Calculated properties

According to r2SCAN+rVV10 with HSE06 band edges, nitrogen on the antimony site (N_Sb) in B3 AlSb (under the most favorable growth conditions for the defect) has a defect formation energy E^f for a mid-gap Fermi level of 3.12 eV.

According to r2SCAN, In4Ga5 in I4/mmm has an average partial charge on indium by Bader partitioning of 0.12 e and an average partial charge on gallium by Bader partitioning of -0.10 e.

At the HSE06 + SOC level, electrons in Na3In(PO4)2 in No. 12 shows a thermopower S with 1e+18 carriers/cm³ at 600 K of -500 uV/K, a thermopower S with 1e+19 carriers/cm³ at 600 K of -304 uV/K and a thermopower S with 1e+20 carriers/cm³ at 600 K of -129 uV/K.

According to r2SCAN+rVV10, InAsSe3 in No. 36 has a m*_DOS,h of 1.4 m_0, a Nv at 300 K of 4.2e+19 cm⁻³ and a splitting of the top two valence bands of 0.05 eV.

At the r2SCAN + SOC level, electrons in wurtzite-stannite Cu2CdGeS4 in No. 31 (remark: The undoped crystal's own electrons and holes change the coefficient by 10 μV/K or more up to 10¹⁸ per cm³ at 900 K, and the second set's often at heavier doping and lower temperature too. Those values hang on the gap, and on giving electrons and holes the same relaxation time. r2SCAN usually makes a gap too narrow. HSE06 gives these bands a gap of 1.67 eV) shows a thermopower S with 1e+18 carriers/cm³ at 900 K of -391 uV/K, a thermopower S with 1e+19 carriers/cm³ at 900 K of -227 uV/K and a thermopower S with 1e+20 carriers/cm³ at 900 K of -95 uV/K.

At the r2SCAN level, the (01-12) MgNbO3 surface in No. 161 shows a surface energy of 1.30 J m-2.

According to HSE06, NaScCdF6 in No. 143 (remark: without LO-TO splitting) has a highest-frequency Γ mode without LO–TO splitting of 459 cm^-1.

At the r2SCAN level, V4AuGaC2 in No. 187 shows a mean atomic volume of 12.1 Å³/atom.

At the r2SCAN level, Y4AgSe3 in No. 65 shows an unscreened free-electron (Drude) plasma energy of 3.13 eV, an unscreened plasma energy (minimum over polarisation directions) of 2.90 eV, a plasmonic figure of merit −ε′/ε″ at 633 nm of 0.09, a percentage of solar radiation absorbed by an opaque slab of 51 %, a daylight transmission at 10 nm thickness of 45 % and a ⟨ε2^inter⟩ (800–2500 nm) of 23.

According to r2SCANh, Pb2SnZnTe4 in Pm has an onset energy of strong light absorption (abs. coeff. 10/μm) of 2.336 eV, a reflectance R at λ = 589 nm of 35.23 %, a refractive index at 589 nm of 3.908, an optical extinction coefficient at a wavelength of 589 nm of 0.222, a refractive index at 193 nm of 1.182 and an optical extinction coefficient at a wavelength of 193 nm of 1.914.

At the r2SCAN+rVV10 level, NpHBr2 in P63/mmc shows a mean Bader atomic volume of neptunium of 19.9 Å^3, a mean Bader atomic volume of hydrogen of 7.3 Å^3 and a mean Bader atomic volume of bromine of 33.8 Å^3.

According to r2SCAN, the (100) L21 Ni2HfAl surface (top layer 2 Ni, then HfAl and, on the other side, top layer HfAl, then 2 Ni) has a mean surface energy γ of 2.46 J m-2 and an isotropic part of the mean tensile surface stress of 3.0 N/m.

At the r2SCAN+rVV10 level, Bi3InS6 in No. 160 shows a calculated direct band gap of 1.16 eV.

According to r2SCAN+rVV10, C6H4O4N2·H2O in No. 2 has a B0 of 26 GPa.

According to r2SCAN+rVV10, YSnTe3 in No. 12 has a percentage of solar radiation absorbed by an opaque slab of 57 %, a daylight transmission at 10 nm thickness of 23 %, a bandwidth of hyperbolic dispersion of 0.00 eV and a ⟨ε2^inter⟩ (800–2500 nm) of 3.2.

According to r2SCAN, Cr2FeC in No. 62 has a ρλ along the worst axis of 28.7 ×10⁻¹⁶ Ω m² and a spin polarisation of the current of -5 %.

According to r2SCAN, Mg2InGa2 in No. 127 has an electronic density of states at the Fermi level N(EF) of 0.34 per eV per atom.

According to r2SCAN+D3(BJ), MoBr6 in No. 162 (under 4.5 GPa pressure) (remark: without LO-TO splitting) has a highest-frequency Γ mode without LO–TO splitting of 253 cm^-1.

At the RPBE level, zircon-type HoVO4 shows an orientation-averaged shear modulus G of 47.9 GPa, an isotropic Young's modulus of 127 GPa, a polycrystalline Poisson's ratio ν of 0.320, an elastic modulus C11 of 205 GPa, an elastic modulus C12 of 39.7 GPa and an elastic modulus C13 of 77.8 GPa. As measured, it has a C11 of 246.4 GPa.

According to r2SCAN, Ti2Fe2RuIrAl2 in P-4m2 has a total spin magnetic moment with spin-orbit coupling of 0.67 μB per formula unit.

According to PBEsol, tin on the antimony site (Sn_Sb) (6-fold site) in a sheet of Bi2Sb2S3Se3 (1 of 12 replaced) has a substitution energy of -0.05 eV.

At the r2SCAN and r2SCAN+rVV10 level, Ba2ZnS3 in No. 62 shows a maximum polar LO phonon wavenumber of 320 cm^-1.

At the r2SCAN+rVV10 level, FrAgCu2Cl4 in No. 23 shows a formation energy per atom of -1.01 eV atom⁻¹.

At the r2SCAN+rVV10 level, Ag2PbCl4 in No. 12 shows a ΔE_hull of 62 meV/atom, an atomization energy per atom of 3.05 eV atom⁻¹, a mass density of 5.03 g cm⁻³ and a formation energy with SOC of -0.903 eV atom⁻¹.